formula, space group, observed, theory, remark, formation energy [eV/atom]
Tl2K2S3, C2/m, -, r²SCAN+rVV10, -, -0.77
ZrTlLiCl6, P-31c, -, r²SCAN+rVV10, -, -1.97
Cu2Pd6Ti12Hf5, I4/mmm, -, GGA-PBEsol, -, -0.35
MnBr2, P-3m1, "formation enthalpy = -379 kJ/mol (trigonal, 298 K)", revPBE+D3, D3 may have made this false, -0.92
Nb2Hg2O7, C2/c, -, r²SCAN, -, -1.98
TlBSe3, Cc, -, r²SCAN+rVV10, -, -0.29
In6PSb5, P3m1, -, GGA-PBEsol, -, -0.05
K3AgS2, R-3c, -, r²SCAN+rVV10, -, -1.04
Ce3LiRb4Se8, R-3m, -, r²SCAN+rVV10, -, -1.76
C4H11Br2N, Pnma, -, r²SCAN+rVV10, -, -0.20
PtZrMg2, Cmcm, -, r²SCAN, -, -0.57
Ca3SrSb4S8F4, P1, -, r²SCAN+rVV10, -, -1.96
GaY, Cmcm, "formation enthalpy = -140 kJ/mol (powder, high-temperature direct synthesis calorimetry)", optB88-vdW, doubtful: it includes the strain energy of another functional's geometry, -0.69
ZnAgCu2, P4mm, -, r²SCAN, -, 0.01
Pb2TeI2, R-3m, -, vdW-DF3-opt2, -, -0.72
Ni5Pt2Mn3, Pmmm, -, LDA, doubtful: it includes the strain energy of another functional's geometry, 0.10
Sn2OF5, C2/m, -, r²SCAN+rVV10, -, -2.54
Pt8Mg11Y17, Pmmm, -, r²SCAN, -, -0.71
Bi2Sn2Zn2PAs, P1, -, GGA-PBEsol, -, -0.01
ThAgAsO, P4/nmm, -, r²SCAN, -, -2.05
NbInO3, P4mm, -, MS2, doubtful: it includes the strain energy of another functional's geometry, -2.01
PbCuY, P63/mmc, -, HSE06, -, -0.52
Co4La3Ge4, I-43m, -, r²SCAN, -, -0.55
NaTlPu2Cl8, P2/m, -, r²SCAN+U, -, -2.14